Computed values

cubic Br6 Cs2 Mo1 Rb1 [Fm-3m] was studied in r2SCAN+U+rVV10, where its energy above hull (E_hull) equals 35 meV/atom and its density ρ equals 4.03 g/cm3.

Within r²SCAN, hexagonal B5 Cu3 Pt9 [P-62m] is found to have a formation energy of -0.25 eV/atom.

trigonal Ca1 Te3 Y2 [P-3m1] was studied in r2SCAN+rVV10, where its ε2^inter(3 eV) equals 1.5 and its ε2^inter(5 eV) equals 8.1.

Within r²SCAN, tetragonal As2 La1 Ru2 [I4/mmm] (remark: without LO-TO splitting) is found to have an ω_max(Γ) of 277 1/cm.

tetragonal Co1 Rh2 Ru1 [P4/mmm] was studied in r²SCAN, where its bulk resistivity times mean free path along the axis where the product is largest equals 7.92 ×10⁻¹⁶ Ω m² and its spin polarization of the current equals -6 %.

Within PET-OMat-S (machine-learned potential), orthorhombic Ba1 Bi2 Ca1 Zn1 [Cmc21] is found to have a lowest zone-center optical phonon frequency (negative if imaginary) of 40.00 1/cm, a directionally averaged lattice thermal conductivity κL at 300 K of 1.115 W/(m·K) and a directionally averaged lattice thermal conductivity at 300 K without isotope scattering of 1.121 W/(m·K).

monoclinic Ga1 Ir2 Sn3 Sr2 [Cm] was studied in r²SCAN, where its closest Ir–Ga contact distance equals 2.59 Å, its closest Ir–Sn contact distance equals 2.69 Å and its closest Sr–Ir contact distance equals 3.14 Å.

orthorhombic zirconium monogermanide [Cmcm] was studied in r²SCAN, where its formation energy equals -0.86 eV/atom.

hexagonal Al5 Pb1 Ra5 [P-6m2] was studied in r²SCAN, where its principal EFG component Vzz at the Pb site equals -5.07 ×10²¹ V/m² and its asymmetry parameter of the electric field gradient at Pb equals 0.00.

Within r2SCAN+rVV10, monoclinic As1 In1 Rb1 [C2/m] is found to have an energy above hull (E_hull) of 0.0 meV/atom, a cohesive energy of 2.74 eV/atom and a density ρ of 4.68 g/cm3.

Within Boltzmann equation in r2SCAN+rVV10, Ba2CdTe3 [Pnma] is found to have an off-diagonal share of the lattice thermal conductivity at 300 K from r2SCAN Boltzmann transport of 14.00 %, a lattice thermal conductivity anisotropy ratio κ_max/κ_min at 300 K (BTE, r2SCAN) of 1.70, a lowest principal lattice thermal conductivity at 300 K from the phonon Boltzmann equation with r2SCAN force constants of 0.80 W/(m·K), a ⟨Γ/ω⟩ (phonon BTE, r2SCAN, 300 K) of 2.10 % and a r²SCAN+rVV10 κl,avg at T = 300 K of 1.04 W/(m·K).

YHPo [P-6m2] was studied in r²SCAN, where its effective hole mass parallel to the ab plane equals 0.21 m₀ and its mh* (∥ c) equals 1.1 m₀.

Within r²SCAN, orthorhombic Mo1 Si1 Zr1 [Pmmn] is found to have an ε2^inter(3 eV) of 20 and an ε2^inter(5 eV) of 8.6.

Within r2SCAN with HSE06 band edges, Si_{As} in tetragonal As4 Mg1 [P41212] (8b site (0.07, 0.68, 0.8)) is found to have a number of unpaired electrons (q = +1) of 0.00, a number of unpaired electrons (q = 0) of 1 and a number of unpaired electrons (q = -1) of 0.00.

Within r²SCAN, the (001) surface of WP [I41md] is found to have a surface energy γ of 0.71 J/m^2.

monoclinic Ag2 Ga2 Mg1 Zn2 [C2/m] was studied in r²SCAN, where its ωp equals 7.33 eV, its Fermi-surface rms average of vF equals 11.5 ×10⁵ m/s, its ρ0 × λ equals 11.1 ×10⁻¹⁶ Ω m², its lowest plasma frequency ωp equals 5.07 eV, its ħω_p (max) equals 8.36 eV and its product of bulk resistivity and mean free path (ρ0λ) along the optimal axis equals 8.75 ×10⁻¹⁶ Ω m².

Hf4GaAl [P4/mcc] was studied in r²SCAN, where its ε2^inter(3 eV) equals 13 and its ε2^inter(5 eV) equals 7.8.

CuInSe2 [R3m] was studied in GGA-PBEsol, where its atomic volume equals 24.0 Å^3/atom. As measured, CuInSe2 (I-42d) has a volume of 24.26 Å³/atom (diffraction).

Within r²SCAN, InIrS [Pmn21] is found to have a stiffness coefficient c44 of 84.5 GPa, a stiffness coefficient c55 of 75.1 GPa and a stiffness coefficient c66 of 41.8 GPa.

Within r²SCAN, the (42-1) surface of Pd5Au2O8 [C2/m] is found to have a surface energy γ of 1.07 J/m^2.

Within r2SCAN+rVV10, orthorhombic Ba2 Si2 Te5 [Pna21] is found to have a mean Bader charge on barium atoms of 1.41 e, a mean Bader charge on silicon atoms of 0.66 e and a mean Bader charge on tellurium atoms of -0.83 e.

The O_{As}–Mg_{Ga} complex in zinc-blende gallium arsenide was studied in r²SCAN (remark: the host may rearrange around O_As(-1)), where its association energy ((Mg_{Ga}–O_{As}) (q = -2) from Mg_{Ga} (q = -1) + O_{As} (q = -1), positive means attraction) equals 0.81 eV.

Within r²SCAN, the (103) face of tetragonal Ba3 O6 Sc2 [I4/mmm] (top layer Ba, then 2 O) is found to have an azimuthally averaged tensile surface stress of 0.9 N/m.

Within r²SCAN, tetragonal Ag1 Al4 Au3 Ba2 [P-4m2] is found to have an atomic volume of 22.8 Å^3/atom.

Within HSE, hexagonal Ir3 La1 Ni2 [P6/mmm] is found to have a computed VBM–CBM gap of 0.00 eV.

Th2OsI2 [R-3m] was studied in r2SCAN+rVV10, where its bare intraband plasma frequency ħω_p equals 1.78 eV, its lowest principal unscreened plasma frequency equals 0.20 eV, its energy of the lowest plasmon mode equals 15.28 eV, its percentage of solar radiation absorbed by an opaque slab equals 63 %, its VLT (10 nm film) equals 43 % and its hyperbolic window width equals 0.13 eV.

tetragonal O6 Ru2 W1 [P-421m] (double counting: fixed, bands: pbesol, kelvin: 600) was studied in PBEsol+DMFT at 600 K with a fixed double counting, where its magnetic-ion contribution to the states at the poorer edge of the DMFT gap (0 if there is no gap or a wide band sets it) equals 0.00 %.

rhombohedral O7 Pb3 Si2 [R-3c] was studied in r²SCAN, where its principal EFG component Vzz at the Si site equals 2.10 ×10²¹ V/m² and its asymmetry parameter of the electric field gradient at Si equals 0.76.

tetragonal Bi1 Li2 O4 Tl1 [I-42m] was studied in GGA-PBEsol, where its formation energy equals -1.31 eV/atom.

Within DD-r2SCANH+SOC, triclinic Ga2 Mg1 Se3 Te1 [P1] is found to have a computed VBM–CBM gap of 2.91 eV.

monoclinic Al4 Ti2 Zr3 [C2/m] was studied in r²SCAN, where its mean atoms-in-molecules (AIM) basin volume for Zr equals 17.5 Å³, its mean atoms-in-molecules (AIM) basin volume for Ti equals 14.3 Å³ and its mean atoms-in-molecules (AIM) basin volume for Al equals 22.0 Å³.

rhombohedral Ag2 Ga1 In1 Sc4 [R-3m] was studied in r²SCAN, where its shear modulus equals 40.2 GPa, its modulus of elasticity equals 104 GPa, its Poisson's ratio equals 0.30, its density ρ equals 5.93 g/cm3, its bulk modulus of elasticity equals 85.0 GPa and its universal anisotropy index A^U equals 0.56.